{"compound": "Ni2MgLu6", "space_group": "Immm", "method": "DFT-r2SCAN", "theoretical density [g/cm^3]": 9.39, "E_coh per atom [eV per atom]": 4.33, "electronic density of states at the Fermi level N(E_F) [per eV per atom]": 0.893}
{"compound": "GaCu2SiPS3", "space_group": "Pmn21", "method": "DFT-r2SCAN", "E_form [eV per atom]": -0.51}
{"compound": "CrSrCl4", "space_group": "I4/mcm", "system": "u: 4.3, double counting: following, kelvin: 600", "method": "PBEsol+DMFT at 600 K with U = 4.3 eV", "magnetic-ion contribution to the states at the poorer edge of the DMFT gap (0 if there is no gap or a wide band sets it) [%]": 76}
{"compound": "Mg2PbF6", "space_group": "P4/mmm", "method": "DFT-HSE06", "E_form [eV per atom]": -3.21}
{"compound": "MoGeSi", "space_group": "I4mm", "method": "r2SCAN+rVV10", "theoretical density [g/cm^3]": 7.72, "ΔE vs. competing phases [meV/atom]": 48, "E_coh per atom [eV per atom]": 5.25, "electronic density of states at the Fermi level N(E_F) [per eV per atom]": 0.07}
{"compound": "YLiCl4", "space_group": "P4/nbm", "method": "r2SCAN+D4", "theoretical density [g/cm^3]": 2.98, "ΔE vs. competing phases [meV/atom]": 27}
{"compound": "RhSrN", "space_group": "P42/mmc", "method": "r2SCAN+rVV10", "theoretical density [g/cm^3]": 6.22, "ΔE vs. competing phases [meV/atom]": -167, "E_coh per atom [eV per atom]": 4.86, "electronic density of states at the Fermi level N(E_F) [per eV per atom]": 0.36}
{"compound": "SnAuSrLiP", "space_group": "P4/nmm", "method": "DFT-r2SCAN", "electron-phonon resistivity at 300 K [uOhm cm]": 23.3}
{"compound": "Sn3Pt13", "space_group": "Im-3m", "method": "DFT-PBE", "cell volume per atom [A^3/atom]": 16.5}
{"compound": "Sn2SrSi2", "space_group": "P-3m1", "method": "DFT-r2SCAN", "wavenumber of the lowest-lying optical phonon at the Brillouin zone centre (negative if imaginary) [1/cm]": 86.69, "phonon-limited basal-plane resistivity at 300 K [uOhm cm]": 20.02, "e-ph resistivity at 300 K (I ∥ c) [uOhm cm]": 114.7, "electron-phonon coupling strength λ": 0.365}
{"compound": "Li", "space_group": "Fm-3m", "method": "DFT-r2SCAN", "cell volume per atom [A^3/atom]": 20.1, "measured": "volume 21.35 Å³/atom (diffraction)"}
{"compound": "MoWCSi", "space_group": "P3m1", "method": "DFT-PBEsol", "a [angstrom]": 2.961, "unit-cell edge length c [angstrom]": 6.504, "theoretical density [g/cm^3]": 10.76, "average nearest-neighbor distance [angstrom]": 2.277}
{"compound": "Bi2AuTm3Nd3", "space_group": "P-62m", "method": "DFT-r2SCAN", "theoretical density [g/cm^3]": 9.71, "ΔE vs. competing phases [meV/atom]": 19, "electronic density of states at the Fermi level N(E_F) [per eV per atom]": 0.71}
{"compound": "GaMg3P3", "space_group": "P21/c", "method": "DFT-r2SCAN", "E_form [eV per atom]": -0.68}
{"compound": "NiLi3F5", "space_group": "Cm", "method": "r2SCAN+U", "E_form [eV per atom]": -2.86}
{"compound": "BiAgOBr2", "space_group": "P21/m", "method": "r2SCAN+rVV10", "compression modulus [GPa]": 44}
{"compound": "LiBeSb", "space_group": "P4/nmm", "method": "PBEsol+D3(BJ)", "computed direct band gap [eV]": 0.741}
{"compound": "AlGa2P3", "space_group": "I-4m2", "method": "DFT-PBEsol", "wavenumber of the lowest-lying optical phonon at the Brillouin zone centre (negative if imaginary) [1/cm]": 95.57, "average lattice thermal conductivity at 300 K [W m-1 K-1]": 45.11, "κ_lat ⊥ c at 300 K [W m-1 K-1]": 49.26, "mean phonon thermal conductivity κ_ph at 300 K, excluding phonon-isotope scattering [W m-1 K-1]": 46.31}
{"compound": "KScTe2", "space_group": "R-3m", "method": "GW (G₀W₀@PBEsol)", "computed direct band gap [eV]": 2.530}
{"compound": "AlB2-type VB2", "system": "uniaxial strain ε = +1.5% along [11-20]", "method": "DFT-r2SCAN", "wavenumber of the lowest-lying optical phonon at the Brillouin zone centre (negative if imaginary) [1/cm]": 460.7, "electron-phonon coupling strength λ": 0.329, "electron MFP at 300 K [nm]": 9.158}
{"compound": "GaCaC", "space_group": "P4/nmm", "method": "DFT-PBEsol", "wavenumber of the lowest-lying optical phonon at the Brillouin zone centre (negative if imaginary) [1/cm]": 37.91}
{"compound": "NiHo2BaO5", "space_group": "Immm", "method": "PBEsol, harmonic", "ω_max (PBEsol phonons) [1/cm]": 784, "largest imaginary phonon frequency from PBEsol (shown as negative, 0 if none) [1/cm]": 0, "lowest Γ-point optical phonon frequency (PBEsol, negative if imaginary) [1/cm]": 47}
{"compound": "TaTiO4", "space_group": "C2", "method": "r2SCAN+U", "E_form [eV per atom]": -3.21}
{"compound": "Li2NaBr3", "space_group": "P-3m1", "method": "DFT-r2SCAN", "E_form [eV per atom]": -1.75}